First-principles data

orthorhombic Sr2CuZnGa2 (space group Ibam) / r2SCAN meta-GGA / Vzz(Sr): 1.46 ×10²¹ V/m² / electric field gradient asymmetry η at the strontium nucleus: 0.02 / magnitude of the Sr quadrupole coupling constant: 10.8 MHz / position of the highest-frequency peak in the strontium NQR spectrum: 1.80 MHz / Vzz(Cu): -0.36 ×10²¹ V/m² / electric field gradient asymmetry η at the copper nucleus: 0.57
Sc2Ni3Pt3 (space group Pmmm) / r2SCAN meta-GGA / Sc 3d PDOS at EF (states/eV/Sc atom): 0.17 / Ni 3d PDOS at EF (states/eV/Ni atom): 0.82 / Pt 5d PDOS at EF (states/eV/Pt atom): 0.27
rhombohedral SnZnGe2O6 (space group R3) / HSE06 hybrid DFT / calculated direct gap Eg,dir: 3.791 eV / median optical excitation energy: 9.487 eV
triclinic Ba2ZnB6O12 (space group P-1), electrons / r2SCAN + SOC / peak τ-scaled power factor σS²/τ at 300 K: 3.2 ×10¹⁰ W/(m K² s) / peak τ-scaled power factor σS²/τ at 600 K: 8.0 ×10¹⁰ W/(m K² s) / peak τ-scaled power factor σS²/τ at 900 K: 12 ×10¹⁰ W/(m K² s)
tetragonal Tl2TiCl5F (space group I4mm) / r2SCAN+rVV10 / ⟨V_Bader⟩(Tl): 29.5 Å³ / ⟨V_Bader⟩(Ti): 7.8 Å³ / ⟨V_Bader⟩(Cl): 27.4 Å³ / ⟨V_Bader⟩(F): 16.9 Å³
triclinic Rb2Al2O(AsO4)2 (space group P-1) / r2SCAN shifted to the HSE06 gap / direct absorption onset at α = 1 μm⁻¹: 6.15 eV / calculated E_onset − Eg: 0.34 eV / direct absorption onset at α = 10 μm⁻¹: 7.17 eV / direct optical absorption coefficient α at λ = 589 nm: 0.00 per μm / maximum theoretical PV efficiency for a 0.5-micrometer-thick absorber (direct absorption only): 0.0 %
a-Ta0.7Ga0.3O2.2/Si insulator-semiconductor interface / r2SCAN with hybrid band edges (remark: a learned potential made the glass; this method failed its lab check) / conduction-band offset ΔEc (insulator relative to the semiconductor): 0.828 eV / valence-band offset ΔEv (barrier for holes): 4.109 eV
rock salt potassium hydride / LAK / average volume per atom: 22.0 Å^3/atom [experiment: volume 23.15 Å³/atom (diffraction)]
Fe7B3 (space group P63mc), neutral Fe vacancy (site 1 of 3), 40-atom cell / PBEsol+DMFT / largest paramagnetic-state d-shell local moment at long times: 1.157 Bohr magnetons / instantaneous d-shell moment (maximum over sites): 2.095 Bohr magnetons
tetragonal SbSO (space group I4/mmm), +1% uniaxial strain along [110] / r2SCAN+D3(BJ)-ATM+SOC / mean density of states in a window of roughly ±0.2 eV centred on EF: 0.072 states/eV per atom / E(ε) − E(0): 1.065 meV per atom / σ_uniaxial (tensile > 0): 1.996 GPa
tetragonal EuIr2Si2 (space group I4/mmm) / r2SCAN meta-GGA (remark: the magnetic order is undecided) / max. atomic moment: 6.68 Bohr magnetons / magnetization: 0.00 T / absolute spin polarisation at the Fermi level: 0.00 % / energy by which FM order is favored over the best competing order: -1 meV per magnetic atom
gallosilicate sodalite Na4Ga3Si3O12Cl / r2SCAN meta-GGA / mean net atomic charge of Na from Bader analysis: 0.89 e / mean net atomic charge of Ga from Bader analysis: 2.00 e / mean net atomic charge of Si from Bader analysis: 3.32 e / mean net atomic charge of O from Bader analysis: -1.56 e / mean net atomic charge of Cl from Bader analysis: -0.87 e